Q: What does DFT (r2SCAN) give for the point defect Zr_{Ta} in ordered Ta0.5Nb0.5W0.5Mo0.5 [Cmm2] (1 in 9)?
A: The lattice constant a is 3.224 Å, the lattice parameter b is 4.624 Å, the length of lattice vector c is 9.019 Å, the mean dopant-site bond length (CN = 8) is 2.820 Å and the relative change in volume per atom is 0.527 %.

Q: What does DFT (r2SCAN) give for the point defect As_{Mg} in Mg2SiO4 [I4_1/amd] (1 in 8)?
A: The lattice constant a is 5.742 Å, the length of lattice vector c is 8.284 Å, the mean dopant-site bond length (CN = 6) is 2.235 Å and the relative change in volume per atom is 4.531 %.

Task: estimate the DFT (r2SCAN) result for I substituting for Te (site 2 of 3) in Hg3Zn2Te5 [F222] (1 in 15).
Answer: lattice constant a 6.390 Å, lattice parameter b 6.384 Å, length of lattice vector c 32.62 Å, mean dopant-site bond length (CN = 4) 3.136 Å and relative change in volume per atom 2.181 %

Task: estimate the DFT (r2SCAN) result for ordered Ge0.2Si0.8 [Imm2].
Answer: lattice constant a 3.879 Å, lattice parameter b 19.39 Å, length of lattice vector c 5.482 Å, density ρ 2.981 g/cm3 and mean NN distance 2.364 Å

Task: estimate the DFT (r2SCAN) result for In4GaB2P7 [Imm2] (+3% biaxial strain in the (010) plane).
Answer: lattice constant a 3.928 Å, lattice parameter b 26.85 Å, length of lattice vector c 5.619 Å, density ρ 4.301 g/cm3, mean NN distance 2.282 Å and shortest B–X distance (X in the first shell) 1.977 Å

Q: What does HSE06+D3 give for Xe [Fm-3m]?
A: The lattice constant a is 6.615 Å, the density ρ is 3.013 g/cm3, the mean NN distance is 4.678 Å, the shortest Xe–X distance (X in the first shell) is 4.678 Å and the d_max from Xe to its first coordination shell is 4.678 Å.
In the lab, Xe (Fm-3m) shows a = 6.25 Å (solid, 88 K). In the lab, Xe (solid, Fm-3m) shows a density of 3.78 g/cm³ (solid, cryogenic).

Q: What does vdW-DF3-opt2 give for wurtzite ZnS [P6_3mc]?
A: The lattice constant a is 3.811 Å and the length of lattice vector c is 6.261 Å.
Measurements on it find a = 3.81, c = 6.23 Å (wurtzite).

Q: What does r2SCAN+rVV10 give for TaWSe2Te2 [P3m1]?
A: The lattice constant a is 3.491 Å, the length of lattice vector c is 13.62 Å, the density ρ is 8.985 g/cm3, the mean NN distance is 2.630 Å, the shortest Se–X distance (X in the first shell) is 2.563 Å and the d_max from Se to its first coordination shell is 2.577 Å.

Q: What does hybrid DFT (HSE06) give for Li3Sb [Fm-3m]?
A: The lattice constant a is 6.514 Å, the density ρ is 3.426 g/cm3, the mean NN distance is 2.821 Å and the avg. distance from Li to its 8 NNs is 2.821 Å.
Experiment gives Li3Sb (Fm-3m) a = 6.572 Å (powder) and a density of 3.34 g/cm³ (β, BiF3 type, X-ray density).

Q: What does rVV10 give for C34H26 [P-1] (at 1.5 GPa)?
A: The lattice constant a is 6.176 Å, the lattice parameter b is 7.699 Å, the length of lattice vector c is 11.16 Å, the density ρ is 1.398 g/cm3, the mean NN distance is 1.131 Å and the shortest H–X distance (X in the first shell) is 1.087 Å.

Q: What does DFT-PBEsol give for Mn5Si3-type Zr5Si3 [P63/mcm]?
A: The lattice constant a is 7.933 Å and the length of lattice vector c is 5.510 Å.
Experiment gives it a = 7.87, c = 5.54 Å (Mn5Si3 type).

Q: What does DFT (r2SCAN) give for Y3PdAg2 [P-3m1]?
A: The lattice constant a is 5.061 Å, the length of lattice vector c is 6.214 Å, the density ρ is 7.092 g/cm3, the mean NN distance is 3.077 Å and the minimum interatomic distance is 3.076 Å.